Calculated properties

| crystal | symmetry | case | functional | remark | result | expt. |
|---|---|---|---|---|---|---|
| Nb2Co3Cu | R-3m | +1% biaxial strain in the (10-10) plane | DFT-LDA | - | D(E) averaged from about 0.2 eV below to about 0.2 eV above E$_{F}$ 1.437 states/eV per atom | - |
| cubic perovskite BaNbO$_{3}$ | - | at 15 GPa | HSE | - | D(E) averaged from about 0.2 eV below to about 0.2 eV above E$_{F}$ 0.161 states/eV per atom | - |
| (100) ScGeO surface | P4/nmm | 5.5 Å film | r²SCAN | doubtful | D(E) averaged from about 0.2 eV below to about 0.2 eV above E$_{F}$ 0.232 states/eV per atom | - |
| V$_{2}$WS$_{4}$Te$_{2}$ | P3m1 | on the lattice of Ta2WS4Te2 | r2SCAN+D3(BJ) | - | D(E) averaged from about 0.2 eV below to about 0.2 eV above E$_{F}$ 0.349 states/eV per atom; spin polarization around the Fermi energy 36.67 %; largest local magnetic moment (spin contribution) 1.175 μB | - |
| ZrMoSe$_{3}$Te | P3m1 | at 2 GPa | rVV10 | - | D(E) averaged from about 0.2 eV below to about 0.2 eV above E$_{F}$ 0.497 states/eV per atom | - |
| Al5N2As2Sb | R3m | - | r²SCAN | - | D(E) averaged from about 0.2 eV below to about 0.2 eV above E$_{F}$ 0.120 states/eV per atom | - |
| Ta$_{2}$W$_{3}$Co$_{4}$ | P-3m1 | - | HSE | - | D(E) averaged from about 0.2 eV below to about 0.2 eV above E$_{F}$ 0.364 states/eV per atom; spin polarization around the Fermi energy 17.75 %; largest local magnetic moment (spin contribution) 1.995 μB | - |
| Pb2NbSnO6 | P4/mmm | - | TASK | doubtful | D(E) averaged from about 0.2 eV below to about 0.2 eV above E$_{F}$ 0.501 states/eV per atom | - |
| HfTiSi | P4/nmm | - | GGA-PBEsol | - | D(E) averaged from about 0.2 eV below to about 0.2 eV above E$_{F}$ 0.721 states/eV per atom | - |
| ordered CoIr$_{2}$Ga$_{0.5}$Al$_{0.5}$ | P4/mmm | - | DFT-LDA | - | D(E) averaged from about 0.2 eV below to about 0.2 eV above E$_{F}$ 1.260 states/eV per atom; spin polarization around the Fermi energy -55.92 %; polycrystalline shear modulus in the Voigt-Reuss-Hill approximation 78.63 GPa; Young's modulus (Voigt–Reuss–Hill average) 215.6 GPa; c$_{11}$ 431.4 GPa; c$_{12}$ 147.4 GPa | - |
| Mn$_{2}$B | I4/mcm | - | optB88-vdW | - | D(E) averaged from about 0.2 eV below to about 0.2 eV above E$_{F}$ 0.825 states/eV per atom | - |
| Hf$_{2}$S$_{3}$ | R-3m | - | rev-vdW-DF2 | - | D(E) averaged from about 0.2 eV below to about 0.2 eV above E$_{F}$ 0.283 states/eV per atom | - |
| Ta3Ge2 | P4/mbm | (100) surface, 13.6 Å film | r²SCAN | - | D(E) averaged from about 0.2 eV below to about 0.2 eV above E$_{F}$ 0.438 states/eV per atom | - |
| Zr$_{2}$Ga | I4/mmm | - | optB86b-vdW | - | D(E) averaged from about 0.2 eV below to about 0.2 eV above E$_{F}$ 0.926 states/eV per atom; average band velocity magnitude at E$_{F}$ 3.545 10⁵ m/s | - |
| Sr$_{2}$NiAg | P6$_{3}$/mmc | - | r2SCAN+rVV10 | - | D(E) averaged from about 0.2 eV below to about 0.2 eV above E$_{F}$ 0.732 states/eV per atom | - |
| NbAl | P2$_{1}$3 | on the lattice of NbSn | HSE | - | D(E) averaged from about 0.2 eV below to about 0.2 eV above E$_{F}$ 0.744 states/eV per atom | - |
| Ni$_{6}$AlAs | P4/mmm | - | rev-vdW-DF2 | - | D(E) averaged from about 0.2 eV below to about 0.2 eV above E$_{F}$ 0.707 states/eV per atom | - |
| W8Re | I4/mmm | - | r²SCAN | - | D(E) averaged from about 0.2 eV below to about 0.2 eV above E$_{F}$ 0.547 states/eV per atom; polycrystalline shear modulus in the Voigt-Reuss-Hill approximation 165.9 GPa; Young's modulus (Voigt–Reuss–Hill average) 425.8 GPa; c$_{11}$ 556.8 GPa; c$_{12}$ 217.0 GPa; c$_{13}$ 212.2 GPa | - |
| CaMn$_{2}$P$_{2}$ | P-3m1 | +0.75% uniaxial strain along [0001] | TPSS | - | D(E) averaged from about 0.2 eV below to about 0.2 eV above E$_{F}$ 0.610 states/eV per atom; spin polarization around the Fermi energy 18.21 %; largest local magnetic moment (spin contribution) 2.136 μB | unstrained CaMn2P2 (P-3m1): ordered moment 4.2 μB (single crystal, for Mn, 6 K, single-crystal neutron diffraction) |
| Cu$_{5}$Sn | C2/m | on the lattice of Pt5Sn | r²SCAN | - | D(E) averaged from about 0.2 eV below to about 0.2 eV above E$_{F}$ 0.307 states/eV per atom | - |
| NbSnAs | P4/nmm | on the lattice of NbGeAs | DFT-LDA | - | D(E) averaged from about 0.2 eV below to about 0.2 eV above E$_{F}$ 0.303 states/eV per atom | - |
| B19 TiPt | Pmma | -2% biaxial strain in the (001) plane | DFT-LDA | - | D(E) averaged from about 0.2 eV below to about 0.2 eV above E$_{F}$ 0.965 states/eV per atom; average band velocity magnitude at E$_{F}$ 3.501 10⁵ m/s | - |
| VRh$_{5}$ | - | (010) film, about 11 Å thick, with Ru for the outermost Rh | r²SCAN | - | D(E) averaged from about 0.2 eV below to about 0.2 eV above E$_{F}$ 1.047 states/eV per atom | - |
| Au$_{8}$Ag | I4/mmm | - | r²SCAN | - | D(E) averaged from about 0.2 eV below to about 0.2 eV above E$_{F}$ 0.256 states/eV per atom | - |